Calculated properties

DFT (r2SCAN) predicts that Sc2MgPd3 (P-3m1, no. 164) has an interband ε2 (3 eV) of 6.1 and an interband ε2 (5 eV) of 11. DFT (r2SCAN) gives AlSnO3 (P-31m, no. 162) (600 K) a frequency below which heat is carried (50%) of 58 cm-1 and a frequency below which heat is carried (90%) of 222 cm-1. hybrid DFT (HSE06) gives In2TeS2 (Cc, no. 9) a calculated least direct gap of 1.00 eV. r2SCAN shifted to the HSE06 gap predicts that La3OS3 (Pnma, no. 62) has a refractive index at long wavelengths of 4.20, an electronic permittivity of 17.6, a refractive index at 589 nm of 1.94, a birefringence at long wavelengths of 0.584, a birefringence at 589 nm of 0.294 and an onset of direct absorption at 1 per μm of 0.42 eV. DFT (r2SCAN) predicts that Ca8Au2Ga (Cm, no. 8) has a mean Bader charge (Ca) of 1.16 e, a mean Bader charge (Au) of -3.17 e and a mean Bader charge (Ga) of -2.90 e. DFT (r2SCAN) gives ScTiN (Pnma, no. 62) a largest atomic moment of 0.28 μB, a magnetisation of 0.00 T, a size of the spin polarisation at Fermi level of 0.00 % and a lead of parallel spins over the best other order of -9 meV per magnetic atom. r2SCAN+D3(BJ)-ATM predicts that C9H9ClN2O2 (P-1, no. 2) ((001) biaxial strain, ε = +0.8%) has a volume of 9.8 Å³/atom. Experiment gives unstrained C9H9ClN2O2 (P-1) a volume of 10.20 Å³/atom (298 K, diffraction). r2SCAN with HSE06 band edges predicts that O vacancy in Ba2LaBiO6 (C2/m) (site 4i at 0.27 0 0.19) (remark: further charges may be stable) has a zero phonon line (hole capture at charge 0) of 2.13 eV and a mean phonon energy (hole capture at charge 0) of 45 meV. r2SCAN+rVV10 predicts that ScPoI (Pmmn) has an electrons per atom (filled shells, Sc 3d) of 1.7, a band centre from the valence band top (filled shells, Sc 3d) of -2.55 eV, an electrons per atom (filled shells, Po 6p) of 4.6, a band centre from the valence band top (filled shells, Po 6p) of -2.38 eV, an electrons per atom (filled shells, I 5p) of 5.3 and a band centre from the valence band top (filled shells, I 5p) of -3.05 eV. r2SCAN+rVV10 gives η-AuSn4 (Ccce) a bulk modulus of 65 GPa. r2SCAN with HSE06 band edges gives C on As's site in Ca5Ga2As6 (Pbam) (site 4g at 0.16 0.82 0, in the growth that favours it most) (remark: further charges may be stable) a formation energy with Fermi level at valence band top (charge -1) of 3.53 eV. DFT (r2SCAN) gives Mn2Pt5Zn (Pbam, no. 55) a width of the hyperbolic range of photon energy of 0.00 eV, a chroma C* of 2, a lightness L* of 81, a redness a* of -1, a yellowness b* of -1 and a least plasma energy over polarisations of 3.75 eV. hybrid DFT (HSE06) predicts that FeB-type HfSi has a volume of 17.0 Å³/atom. In the lab, it shows a volume of 16.97 Å³/atom (diffraction). r2SCAN+rVV10 gives Fe3Sb2 (C2/m) a density of 7.86 g/cm³, an energy above competing phases of 229 meV/atom, a cohesive energy of 3.84 eV/atom and a states at Fermi level of 0.54 per eV per atom. DFT (r2SCAN) predicts that TiTaC2 (R-3m, no. 166) has an interband ε2 (0.5 eV) of 14, an interband ε2 (0.75 eV) of 8.0, an interband ε2 (1 eV) of 6.4, an interband ε2 (1.25 eV) of 6.7, an interband ε2 (1.5 eV) of 7.2 and an interband ε2 (2 eV) of 6.6. DFT (PBEsol) gives KGaSe2(001) surface (C2/c, no. 15) (16.1 Å thin film) a surface ionization energy of 5.37 eV. DFT (r2SCAN) predicts that RbNdSi(CN2)4 (I-4, no. 82) (remark: 4f levels left out) has an energy above hull of 20 meV/atom and a density of 2.86 g/cm³. DFT (r2SCAN) gives AgBO2(100) surface (Cc, no. 9) a surface energy of 0.41 J/m2. hybrid DFT (HSE06) gives LaCuPb (P63/mmc, no. 194) a calculated band gap with spin-orbit coupling of 0.00 eV. r2SCAN+U gives PbCrF4 (I4/mcm) a field gradient Vzz (F) of 5.11 ×10²¹ V/m² and a field gradient's asymmetry (F) of 0.82. r2SCAN+U gives ZnMnP2O7 (P-1) a distance to the next valence band of its spin of 0.00 eV. DFT (r2SCAN) gives MnGaN2 (Pna21, no. 33) a density of 5.51 g/cm³, an energy above competing phases of 198 meV/atom and a cohesive energy of 4.33 eV/atom. DFT-LDA predicts that ordered Sr0.5Ca1.5IrAgN (Pmna, no. 53) (remark: doubtful: it includes the strain energy of another functional's geometry) has an energy of formation of -0.76 eV/atom. DFT-LDA predicts that a sheet of ZrTi3Te8 (R-3m) (1 layer) has an energy of formation of -0.71 eV/atom.